Compound, Space group, Case, Functional, Remark, Result, measured
Cr2LiNaO7 (100) surface, Cmcm, -, "HSE06, as a correction to r2SCAN+rVV10", the crystal distorts in a learned potential, "surface IP (HSE06) 9.62 eV; EA (HSE06, most stable surface) 5.76 eV", -
CuRhZrSc, F-43m, -, DFT-PBEsol, -, K0 140 GPa, -
Ba2TaO5, Pnma, -, DFT (r2SCAN), -, magnetisation μ0M 0.091 T, -
Gd3Si5 deposited on diamond(111), -, -, DFT (r2SCAN), -, interfacial energy σ 2.87 J m-2, -
LaAgCsBr5, C2/c, -, r2SCAN+rVV10 shifted to the HSE06 gap, -, n∞ 1.81; optical dielectric constant 3.27; refractive index at 589 nm 1.85; birefringence in the long-wavelength limit 0.034; birefringence at 589 nm 0.040; Abbe number (νd) 25, -
Sc3S, Cmcm, +1.5% uniaxial strain along [010], DFT (r2SCAN), -, density of states N(E) averaged over approximately EF ± 0.2 eV 0.851 states/eV per atom; strain energy per atom 1.019 meV/atom; uniaxial stress (tension positive) 1.449 GPa, -
Ir, -, vacancy-assisted diffusion of substitutional Pt on Ir sites, DFT (r2SCAN), -, 3D migration barrier 2.69 eV; maximum E_saddle among steps that move the dopant 2.03 eV; Qd 4.12 eV; vacancy formation energy (Evf) 1.58 eV; solute-vacancy binding energy (positive = attractive) 0.16 eV, -
BiMg2VO6, Cmcm, "(010) surface, ending in half a plane of O over BiMg2", DFT (r2SCAN), -, outward displacement of the outermost O atoms relative to the slab centre 0.36 Å, -
cyclododecasulfur (S), -, -3% biaxial strain in the (001) plane, r2SCAN+D3(BJ), doubtful, direction-averaged hole mass mh (harmonic mean) 1.329 m_0, -
Bi2S3, R-3c, -, r2SCAN+rVV10, -, hydrostatic pressure coefficient of the energy gap -45.5 meV/GPa; calculated hydrostatic deformation potential of the gap (dE_g/dlnV) 2.65 eV; calculated slope of the minimum direct gap vs. ln(V/V0) 1.87 eV; incompressibility K 58.2 GPa, Bi2S3 (Pnma): bulk modulus 36.6 GPa (pressure-volume equation of state)
KPO2NH, R-3, -, DFT (r2SCAN), -, K0 36 GPa, -
chalcopyrite MgSiP2, -, vanadium atom occupying a Mg lattice site, r2SCAN with HSE06 band edges, -, "zero-phonon line for hole capture in charge state 0 1.10 eV; reorganisation energy λ for hole capture by a centre of charge 0 0.25 eV; ⟨ħω⟩ (h⁺ capture, initial q = 0) 33 meV; lower-bound estimate of the Huang–Rhys parameter S for hole trapping in charge state 0 7.6; classical barrier for nonradiative hole capture in charge state 0 0.73 eV; luminescence peak if a centre of charge 0 captures a hole radiatively 0.85 eV", -